Simulation summary

PbICl (No. 129) by rev-vdW-DF2 → net magnetization 0.00 μB per atom
ThNH (No. 166) by r2SCAN+rVV10 → formation energy per atom -1.47 eV per atom
Sn<sub>2</sub>TaS<sub>2</sub> (No. 166) by r2SCAN meta-GGA → v<sub>F</sub> (rms) 7.54 10⁵ m/s, average in-plane plasma frequency (r2SCAN) 6.15 eV
PtBe<sub>5</sub> (No. 216) by r2SCAN meta-GGA → computed E<sub>g</sub>^dir 0.78 eV
Li<sub>2</sub>Fe<sub>2</sub>MoO<sub>5</sub> (No. 4) by r2SCAN+U → largest local moment 3.90 μ_B, saturation magnetic polarisation J<sub>s</sub> 0.00 T, energy of the lowest non-ferromagnetic order relative to the ferromagnetic state -141 meV per magnetic atom
K<sub>2</sub>CuInCl<sub>6</sub> (No. 225) by HSE06 hybrid DFT → computed E<sub>g</sub>^dir 1.26 eV
Ti<sub>5</sub>Si<sub>3</sub> (No. 140) by r2SCAN meta-GGA → D<sub>calc</sub> 4.43 g/cm^3, E<sub>hull</sub> (compound itself excluded from the hull) 27 meV atom⁻¹, cohesive energy of the solid 5.45 eV per atom, DOS at E<sub>F</sub> 0.58 per eV per atom; vs experiment: Ti5Si3 (hexagonal, P63/mcm): density = 4.32 g/cm³ (theoretical density)
Tl<sub>6</sub>UO<sub>12</sub> (No. 148), temperature: 300 by Boltzmann equation in PET-OMat, on a structure that the potential relaxed and DFT didn't → average κ<sub>L</sub> at 300 K (MLIP, BTE) 1.63 W m⁻¹ K⁻¹, MLIP-BTE lattice thermal conductivity κ<sub>L</sub> in the best-conducting direction at 300 K 1.95 W m⁻¹ K⁻¹, phonon thermal conductivity κ<sub>ph</sub> in the direction where it is lowest, from the Boltzmann equation with an ML potential at 300 K 1.47 W m⁻¹ K⁻¹, MLIP-based Boltzmann-transport lattice thermal conductivity anisotropy (highest/lowest direction) at 300 K 1.33, average lattice thermal conductivity without isotope scattering at 300 K from the Boltzmann transport equation with a machine-learned interatomic potential 1.63 W m⁻¹ K⁻¹, phonon ⟨Γ/ω⟩ at 300 K (MLIP, BTE) 6.5 %
AgBiOSe (P4/nmm) by vdW-DF-cx → D<sub>calc</sub> 9.17 g/cm^3, E<sub>hull</sub> (compound itself excluded from the hull) -10 meV atom⁻¹
inverse Heusler Mn2CoSi (F-43m), neutral Co vacancy, 32-atom cell, from the pure elements by MACE-MPA-0 (machine-learned potential) → E<sub>f</sub> 1.41 eV
NbWS<sub>2</sub>Se<sub>2</sub> (No. 6), 2D form, 2 ML by PBE+D3(BJ) → cleaving energy 0.63 J/m²
hcp Lu by PBE+D3 → V/N 27.7 Å^3/atom; vs experiment: volume = 29.69 Å³/atom (diffraction)
In<sub>6</sub>WO<sub>12</sub> (No. 148), ε_[11-20] = +1%, uniaxial by HSE06@PBE → computed lowest direct bandgap 3.636 eV
BaLuPd<sub>2</sub>P<sub>2</sub> (No. 194) by r2SCAN meta-GGA → total solar absorptance of a smooth, flat surface 54 %, localised surface plasmon Q factor (−ε<sub>1</sub>/ε<sub>2</sub>) for 633 nm light 0.00, R at 633 nm 40 %, visible light transmission (VLT) at 10 nm film thickness 34 %, polarization-dependent reflectance difference (633 nm) 0 points, plasma frequency anisotropy ω<sub>p</sub>,mid/ω<sub>p</sub>,max along the principal axes 1
TbTm<sub>2</sub>NbO<sub>7</sub> (No. 8) by DFT (PBE) → D<sub>calc</sub> 7.98 g/cm^3
Cs<sub>2</sub>SbI<sub>5</sub> (No. 123) by r2SCAN, averaged at 300 K → average effective mass of holes 0.211 m0
cubic SrF2 (Fm-3m) by DFT (PBE) → computed lowest direct bandgap 6.864 eV
Zr<sub>2</sub>WTiSe<sub>8</sub> (No. 12), 2D form, 1L by DFT-LDA (remark: doubtful: it includes the strain energy of another functional's geometry) → formation energy per atom -0.95 eV per atom
Cs<sub>2</sub>AgVS<sub>4</sub> (No. 70) by DFT (PBE) → formation energy per atom -1.01 eV per atom
NaN<sub>3</sub> (No. 166), -1.6% isotropic strain within the (0001) plane by r2SCAN meta-GGA → unit cell dimension a 3.530 Å, unit-cell edge length c 15.37 Å, D<sub>calc</sub> 1.952 g/cm^3, avg. NN distance r<sub>NN</sub> 1.500 Å, d<sub>min</sub>(Na–first shell) 2.463 Å, largest Na–ligand distance in the first coordination shell 2.463 Å; vs experiment: unstrained NaN3 (F5_1, trigonal, R-3m): density = 1.846 g/cm³; unstrained NaN3 (NaHF2 type, R-3m): a = 3.63, c = 15.2 Å (hexagonal axes)
Ni<sub>3</sub>Sn (No. 59), (100) face, 10.5-Å-thick slab by DFT (PBE) (remark: doubtful) → DOS within ~0.2 eV of E<sub>F</sub> 0.953 states/eV per atom
kieserite (MgSO<sub>4</sub>·H<sub>2</sub>O) by r2SCAN meta-GGA → V/N 9.9 Å^3/atom; vs experiment: volume = 9.88 Å³/atom (diffraction)
ordered Ba<sub>0.5</sub>Sr<sub>0.5</sub>MoO<sub>4</sub> (No. 82) by PET-OMAD-S (machine-learned potential) → B<sub>0</sub> 64 GPa
NdAgTi2O6 (Cmcm) by r2SCAN meta-GGA → formation energy per atom -2.98 eV per atom